Within r2SCAN meta-GGA, GaAlO3 (gallium aluminum oxide) (R32) is found to have a mean Bader charge (Ga) of 2.01 e, a mean Bader charge (Al) of 2.59 e and a mean Bader charge (O) of -1.53 e. SrIn2As2 (P63/mmc) was studied in r2SCAN+rVV10, where its lattice constant a equals 4.229 Å and its lattice constant c equals 18.130 Å. Measurements on SrIn2As2 (P63/mmc) find a = 4.222, c = 18.11 Å (hexagonal EuIn2P2 type, single crystal, 200 K, single-crystal X-ray diffraction). Mg2NbRh5B2 (magnesium niobium rhodium boride) (P4/mbm) was studied in r2SCAN meta-GGA, where its resistivity times mean free path along worst axis equals 29.1 ×10⁻¹⁶ Ω m². MoCrB2 (molybdenum chromium boride) (I4_1md) was studied in r2SCAN meta-GGA, where its volume equals 9.4 Å³ per atom. C_O (next to 2 Zr) in Ruddlesden-Popper Ba2ZrO4 (I4/mmm) (1 in 20) was studied in HSE06 hybrid DFT, where its substitution energy equals 8.98 eV. Within GW (G0W0@r2SCAN), Ba2BiTaO6 (R-3) is found to have a calculated band gap of 3.98 eV. Experiment gives Ba2BiTaO6 (R-3) a band gap of 3.2 eV (film, 40 nm, optical absorption). CdInCrS4 (cadmium indium chromium sulfide) (Imma) was studied in r2SCAN meta-GGA, where its field gradient Vzz (Cd) equals 1.97 ×10²¹ V/m², its field gradient's asymmetry (Cd) equals 0.07, its field gradient Vzz (In) equals 4.39 ×10²¹ V/m², its field gradient's asymmetry (In) equals 0.60, its quadrupole coupling size (In) equals 81.9 MHz and its highest NQR line (In) equals 13.2 MHz. Within HSE06 hybrid DFT, a (02-27) slab of Ba3Sc4O9 (barium scandium oxide) (R-3) (terminated by Ba (out of Ba3Sc4O7), with O, Ba2Sc4O7 (out of Ba3Sc4O7) and O beneath, from the bulk band edges) is found to have a surface ionization energy of 4.37 eV.